Computed values

Crystal, Space group, Case, Functional, Result, observed
Bi1 Cl6 In1 Rb2, R3, -, DD-r2SCANH, theoretical smallest direct gap 3.950 eV, -
Ca2GeO4, Pbam, -, r2SCAN, theoretical smallest direct gap 3.611 eV, -
O3 W1, P-42_1m, +0.5% (110) biaxial strain, PBEsol, theoretical smallest direct gap 1.029 eV, "unstrained O3 W1 (P21/c): smallest direct gap = 3.5 eV (direct optical gap, photoelectrochemical)"
Ca1 Pb4 Te5, R-3m, -, evGW@r2SCAN, theoretical smallest direct gap 1.385 eV, -
Ca3 S2 Se1, Immm, -, r2SCAN0, theoretical smallest direct gap 4.763 eV, -
MgCu2HfSe4, I-4, -, PBEsol, theoretical smallest direct gap 1.687 eV, -
Ba2 O6 U1 Zn1, Fm-3m, "(001) biaxial strain, ε∥ = +4.5%, ε⊥ = 0", HISS, theoretical smallest direct gap 4.479 eV, -
Cd1 Pb4 S2 Se3, R-3m, at the lattice parameters of Pb4MgS2Se3, HSE12s+SOC, theoretical smallest direct gap 0.370 eV; hole mass (harmonic mean over directions) 0.123 m_e, -
O12 Pb5 Sn3, P1, +1% (001) biaxial strain, HSE06, theoretical smallest direct gap 1.771 eV, -
Al6 N8 Si1 Zn1, P-42m, at the lattice parameters of ZnGa6SiN8, HSE06, theoretical smallest direct gap 3.990 eV, -
Cl6 Rb2 Sn1, R-3, -, HSE06, theoretical smallest direct gap 4.107 eV, "Cl6 Rb2 Sn1 (Fm-3m): optical gap = 4.42 eV (powder, diffuse reflectance)"
Al2 Ga1 In2 Sb5, Imm2, -, HSE06, theoretical smallest direct gap 0.993 eV, -
Br2 I2 In2 Pb1, C2/m, +1.6% (100) biaxial strain, HSE06, theoretical smallest direct gap 2.214 eV, -
PbAt2, R-3m, "sheet, 2 layers", r2SCAN+rVV10+SOC, theoretical smallest direct gap 0.946 eV, -
Hg2 Mg1 S1 Se2(010), Cmc2_1, film 3.6 angstroms in thickness, HSE12s, theoretical smallest direct gap 2.420 eV, -
C2 Cl4 N3 P1, Cmcm, uniaxially strained by -1% along [001], r2SCAN+D3(BJ), theoretical smallest direct gap 3.982 eV, -